According to r2SCAN+SOC, ScNbCoRu (F-43m) has a spin magnetization μ₀M of 0.20 T. According to r2SCAN+SOC, CrNiP (Pnma) has a spin magnetization μ₀M of 0.99 T. Experiment gives it a net moment of 0.272 μB/atom (with 9.7% by weight of a second CrNiP phase, at 4.2 K, from an Arrott plot of magnetisation, on a polycrystal). At the r2SCAN+SOC level, orthorhombic K₂VBr₂F₄ (Fmmm, #69) shows a spin magnetization μ₀M of 0.06 T. At the r2SCAN+SOC level, tetragonal Fe₃Rh₄ (I4/mmm, #139) shows a spin magnetization μ₀M of 1.69 T. At the r2SCAN+SOC level, tetragonal Ni₈Zn (I4/mmm, #139) shows a spin magnetization μ₀M of 0.53 T. According to r2SCAN+SOC, monoclinic Fe₃Co₇ (C2/m, #12) has a spin magnetization μ₀M of 2.29 T. Experiment gives Fe3Co7 (Im-3m) a saturation magnetisation of 1.933 T (298 K). According to r2SCAN+SOC, hexagonal VGe₂ (P6₂22, #180) has a spin magnetization μ₀M of 0.11 T. At the r2SCAN+SOC level, hexagonal Ni₆CuZn (P6̄m2, #187) shows a spin magnetization μ₀M of 0.43 T.